baddeleyite-type HfO₂, complex formed by a N atom occupying an O lattice site and a Ca atom occupying a Hf lattice site | r2SCAN | lowest energy found at a separation of 3.84 Å relative to the nearest-neighbor pair (charge state -3): -0.41 eV | lowest energy found at a separation of 4.02 Å relative to the nearest-neighbor pair (charge state -3): -0.38 eV | lowest energy found at a separation of 4.24 Å relative to the nearest-neighbor pair (charge state -3): -0.40 eV | lowest energy found at a separation of 4.36 Å relative to the nearest-neighbor pair (charge state -3): -0.43 eV | lowest energy found at a separation of 4.45 Å relative to the nearest-neighbor pair (charge state -3): -0.38 eV | lowest energy found at a separation of 4.49 Å relative to the nearest-neighbor pair (charge state -3): -0.24 eV
Hg1 Mg1 S2 (R3m) | PBEsol | formation energy per atom: -0.79 eV/atom
Hg1 Rb1 Sb1 Se3 (111) surface (P2₁/c), terminated by RbHgSe over Se, from the bulk band edges | r2SCAN+rVV10 | surface electron affinity χ: 3.59 eV
Al1 Cr2 Ni9 (P4/mmm) | r2SCAN + spin-orbit coupling | magnetization due to electron spin: 0.31 T
As4 Ba3 Sn1 (Pnma) | r2SCAN+rVV10 | hole effective mass along the b axis: 0.22 m₀ | a-axis hole effective mass: 0.90 m₀ | mh* along c: 1.2 m₀
CuAlS2 (P-4m2), electrons | HSE06 + spin-orbit coupling | Seebeck coefficient (1e+18 cm⁻³ doping, 600 K): -438 μV K⁻¹ | Seebeck coefficient (1e+19 cm⁻³ doping, 600 K): -252 μV K⁻¹ | Seebeck coefficient (1e+20 cm⁻³ doping, 600 K): -134 μV K⁻¹ | Seebeck coefficient (1e+21 cm⁻³ doping, 600 K): -77 μV K⁻¹
Cd1 O6 V2 (C2/m), p-type carriers | HSE06 + spin-orbit coupling | peak relaxation-time-normalized power factor at room temperature: 27 ×10¹⁰ W/(m K² s) | peak relaxation-time-normalized power factor at 600 K: 32 ×10¹⁰ W/(m K² s) | peak relaxation-time-normalized power factor at 900 K: 34 ×10¹⁰ W/(m K² s)
wurtzite BeTe (P6₃mc), -0.75% (112̄0) biaxial strain | GFN1-xTB (tight binding) | cell volume per atom: 21.2 A^3/atom
Ni1 Pt2 (Pnma) | r2SCAN | energy width of the hyperbolic regime: 0.00 eV | metric chroma (C*): 3 | CIE L*: 87.3 | colour coordinate a*: 1 | b* value: 3 | plasma energy (minimum over polarisation directions): 4.23 eV
SrTa2N4 (Cmcm) | HSE06 + spin-orbit coupling | intrinsic conductivity normalised by the relaxation time τ at 600 K: 9.7e-05 ×10¹⁸ per Ω m s | intrinsic conductivity normalised by the relaxation time τ at 900 K: 0.0080 ×10¹⁸ per Ω m s
Ca1 Li2 Pa1 Se4 (I4̄m2) | r2SCAN | conduction-band density-of-states effective mass: 1.0 m₀ | conduction band effective density of states Nc at room temperature: 2.6e+19 cm^-3 | energy difference from the first conduction band to the next with the same spin: 0.08 eV | valence band DOS mass: 27 m₀ | NV (300 K): 3.6e+21 cm^-3 | separation of the two highest valence bands in the VBM spin channel: 0.00 eV
Bi2 In1 K3 (Ibam) | r2SCAN + spin-orbit coupling | hole-band spin splitting: 0.00 meV | linear-in-k valence-band spin-splitting parameter: 0.00 eV Å | energy separation of the spin-split conduction bands: 0.00 meV | CB spin-splitting coefficient α: 0.00 eV Å
Ir1 Nb2 Ru5 (Pbam) | r2SCAN | free-carrier plasma energy without interband screening: 6.49 eV | minimum unscreened ħω_p over polarizations: 6.29 eV | lowest plasmon energy: 10.11 eV | opaque-surface solar absorptance α_sol: 30 % | daylight transmission at 10 nm thickness: 11 % | width of the photon-energy range with hyperbolic dispersion: 0.00 eV
Co₃(BO₃)₂ kotoite | r2SCAN+U and HSE06 | ε∞: 3.52 | ε_ionic: 4.99 | index of refraction: 1.88 | birefringence δ: 0.057 | sub-bandgap reflectance: 0.093 | optical polarizability: 11.4 Å³ per formula unit [experiment: refractive index = 1.84 (at 589 nm, least principal value)]
Mo3 Ni2 O8 (P6₃mc) | r2SCAN+U and HSE06 | highest longitudinal piezoelectric constant e: 0.54 C/m2 | maximum longitudinal piezoelectric strain coefficient: 7.4 pC/N | maximum shear piezoelectric coefficient d: 18.7 pC/N | magnitude of the piezoelectric charge constant under hydrostatic pressure: 1.0 pC/N | piezoelectric voltage constant g33 maximized over crystal orientation: 70.5 mV m/N | (k_t²)_max: 1.2 %
Ca3InSb3 (Pnma) | r2SCAN+rVV10 | number of electrons in occupied 5s states per In atom: 1.1 | barycentre of the filled part of the In 5s band referenced to the valence band edge Ev: -6.65 eV | number of electrons in occupied 5p states per In atom: 2.1 | number of electrons in occupied 5s states per Sb atom: 1.7 | barycentre of the filled part of the Sb 5s band referenced to the valence band edge Ev: -9.04 eV | number of electrons in occupied 5p states per Sb atom: 4.5
Au3 Na1 O4 (P2₁/c) | r2SCANh | theoretical energy band gap: 1.14 eV
Bi1 Cu3 S3 (P2₁2₁2₁), interstitial Cu, in the growth environment that most promotes this defect | r2SCAN with HSE06 band edges | formation energy in the +1 charge state with the Fermi level at the valence band maximum: -0.08 eV | formation energy in the 0 charge state with the Fermi level at the valence band maximum: 1.14 eV | formation energy in the -1 charge state with the Fermi level at the valence band maximum: 2.55 eV
Bi1 O8 P2 Rb3 (P3̄m1) | r2SCAN | formation energy relative to the convex hull: 10 meV atom⁻¹ | cohesive energy of the solid: 4.69 eV/atom | density ρ: 4.61 g/cm3 | heat of formation with spin-orbit effects included: -2.217 eV/atom
Cd1 Mg2 S2 Se1 (Cmc2₁) | a hybrid's calculation of manganese's light (HSE06 ΔSCF on r2SCAN+U's structure, scaled to measurement) | photon energy of Mn(II) emission: 2.222 eV
Au1 F6 O2 (P1̄), at 1 gigapascals | rev-vdW-DF2 | largest on-site spin moment: 0.427 μB
B1 Be2 F2 K1 O3 (R32), n-type carriers | HSE06 + spin-orbit coupling | Seebeck coefficient (1e+18 cm⁻³ doping, 300 K): -424 μV K⁻¹ | Seebeck coefficient (1e+19 cm⁻³ doping, 300 K): -232 μV K⁻¹ | Seebeck coefficient (1e+20 cm⁻³ doping, 300 K): -79 μV K⁻¹
Ag2 Ca2 Zn3 (C2/m) | r2SCAN | calcium 3d density of states at the Fermi energy per eV per calcium atom: 0.55 | silver 4d density of states at the Fermi energy per eV per silver atom: 0.031 | zinc 3d density of states at the Fermi energy per eV per zinc atom: 0.006
C1 Cr4 Ge2 N1 (P3̄m1) | r2SCAN | cell volume per atom: 11.8 A^3/atom